Calculations on an arsenic vacancy defect in ordered AlSb0.5As0.5 (P-4m2) (Δμ at the growth limit of lowest defect ΔH_f) with r2SCAN+rVV10 with HSE06 band edges (remark: further charges may be stable) yield a midgap formation energy of 2.89 eV. With DFT-r2SCAN, we obtain for ordered Au2In0.5Ga0.5Bi (P2/m) a hyperbolic spectral bandwidth Δ(ħω) of 0.00 eV and a mean interband ε″ (800–2500 nm) of 50. Calculations on holes in Mg2O8Ti3 (P6_3mc) with r2SCAN with spin–orbit coupling (remark: The holes are so heavy that they may hop rather than move in bands, which the calculation assumes) yield a S at carrier concentration 1e+18 cm⁻³ and T = 600 K of 876 μV K⁻¹, a S at carrier concentration 1e+19 cm⁻³ and T = 600 K of 678 μV K⁻¹, a S at carrier concentration 1e+20 cm⁻³ and T = 600 K of 480 μV K⁻¹ and a S at carrier concentration 1e+21 cm⁻³ and T = 600 K of 281 μV K⁻¹. Calculations on SrRhTeO6 (P-31c) with DFT-r2SCAN yield a V/N of 14.1 Å³/atom. With optPBE-vdW, we obtain for CuFeO3SeSr2 (P4/nmm) a N(E) within ~0.4 eV of E_F of 0.409 states/eV per atom, a spin polarization P close to the Fermi level of -63.30 % and a highest spin moment of any atom of 3.391 Bohr magnetons. Measurements on it find an ordered moment of 4.07 μB (for Fe, 1.5 K, neutron powder diffraction). With DFT-r2SCAN, we obtain for YNbGe (P4/nmm) a ρλ along the worst axis of 48.0 ×10⁻¹⁶ Ω m² and a transport spin polarization of 24 %. Calculations on Cs2CuI6Sc (Fm-3m) with r2SCAN+rVV10 yield a ΔE(VB1–VB2) of 0.00 eV. Calculations on ScAlO3 (scandium aluminate) (R-3) with DFT-HSE06 yield a magnetic moment per atom of 0.00 μB/atom. With DFT-r2SCAN, we obtain for TlClO3 (thallium chlorate) (R3m) a nearest-neighbour Cl–O distance of 1.50 Å and a nearest-neighbour Tl–O distance of 2.98 Å. Calculations on As6Sc5Zr5 (Amm2) with DFT-r2SCAN yield a nearest-neighbour Sc–As distance of 2.69 Å, a nearest-neighbour Zr–As distance of 2.72 Å and a closest Zr–Zr contact distance of 2.79 Å. Calculations on Ru6SbSc5 (Immm) with DFT-r2SCAN yield a bare Drude plasma energy of 4.01 eV, a smallest eigenvalue of the unscreened plasma frequency tensor of 3.30 eV, a position of the lowest plasmon resonance of 12.57 eV, an α_s (opaque sample) of 45 %, a daylight transmittance of a 10 nm film of 29 % and a hyperbolic spectral bandwidth Δ(ħω) of 0.00 eV. With r2SCAN with spin–orbit coupling, we obtain for Ba2HfP2N6 (R-3m) a hole-band spin splitting of 0.00 meV, a coefficient α of the SOC-induced valence-band spin splitting of 0.00 eV Å, a conduction-electron spin splitting of 0.00 meV and a coefficient α of the linear-in-k spin splitting in the conduction band of 0.00 eV Å. With DFT-r2SCAN, we obtain for a substitutional aluminum impurity at the silicon site neighboring a substitutional sulfur impurity at the oxygen site in alpha-quartz silica a binding energy of the complex (Al_Si^+ + S_O^+ -> (Al_Si–S_O)^2+, energy cost of separating the pair) of 2.57 eV, a binding energy of the complex (Al_Si^0 + S_O^+ -> (Al_Si–S_O)^+, energy cost of separating the pair) of 1.56 eV, a binding energy of the complex (Al_Si^- + S_O^+ -> (Al_Si–S_O)^0, energy cost of separating the pair) of 1.64 eV and a binding energy of the complex (Al_Si^- + S_O^0 -> (Al_Si–S_O)^-, energy cost of separating the pair) of 0.22 eV. Calculations on La2O5Te2Zr2 (I4/mmm) (external pressure of 6 GPa) with DFT-r2SCAN yield a V/N of 19.3 Å³/atom. Calculations on a LaMg(100) [Pm-3m]/LiF(100) [Fm-3m] Schottky contact with r2SCAN+rVV10 with HSE06 band edges (remark: this method failed a lab check: a barrier's change between two metals on one substrate) yield an n-type Schottky barrier height of 4.28 eV and a p-type Schottky barrier height of 7.57 eV. With r2SCAN+U, we obtain for BiCuO3 (R3c) a maximum local moment m_max of 0.81 Bohr magnetons, a μ_0M_s of 0.00 T and an energetic preference for ferromagnetism over the lowest-lying alternative ordering of -149 meV per magnetic atom. Calculations on ordered TiFeRhIn0.5Ga0.5 (P-4m2) with DFT-r2SCAN yield a C11 of 269 GPa, a C12 of 68.0 GPa, a C13 of 136 GPa, a C33 of 221 GPa, a C44 of 91.1 GPa and a C66 of 35.4 GPa. With DFT-PBEsol, we obtain for Fe2Mg2Y (I4/mmm) a magnetic moment per atom of 0.65 μB/atom. With DFT-r2SCAN, we obtain for CaNi4P2 (P4_2/mnm) a hyperbolic spectral bandwidth Δ(ħω) of 0.00 eV and a mean interband ε″ (800–2500 nm) of 42. With r2SCAN+D3(BJ)-ATM, we obtain for BaTiS3 (barium titanium sulfide) (R-3c) (remark: doubtful: the gap is so narrow that the bands may be inverted) a hole effective mass (harmonic mean over directions) of 1.088 m₀. Calculations on Cd2GeSe4 (I-42m) (biaxially strained by +0.8% in the (001) plane) with DFT-r2SCAN yield a V/N of 28.9 Å³/atom. Calculations on MgVFe4 (F-43m) with DFT-r2SCAN yield a modulus of rigidity (G) of 82.0 GPa, a Young's modulus of 201 GPa, a ν of 0.22, a density ρ of 6.17 g/cc, a bulk modulus B of 121 GPa and a universal elastic anisotropy index of 0.16. Calculations on a scandium vacancy defect in BiScTe3 (R3m) (Δμ at the growth limit of lowest defect ΔH_f) with r2SCAN+rVV10 with HSE06 band edges (remark: further charges may be stable) yield a formation energy E_f of the defect with charge +2 for a Fermi level at the top of the valence band of 1.88 eV, a formation energy E_f of the defect with charge +1 for a Fermi level at the top of the valence band of 1.46 eV and a formation energy E_f of the defect with charge -3 for a Fermi level at the top of the valence band of 1.97 eV. With r2SCAN shifted to the HSE06 gap with spin–orbit coupling, we obtain for PbCH5SBr3 (Pm) a refractive index in the long-wavelength limit of 2.17, an optical permittivity ε_opt of 4.72, a n at 589 nm of 2.42, a static electronic birefringence of 0.128, a birefringence Δn at 589 nm of 0.176 and a lowest photon energy with direct absorption coefficient α_dir ≥ 1 μm⁻¹ of 1.47 eV.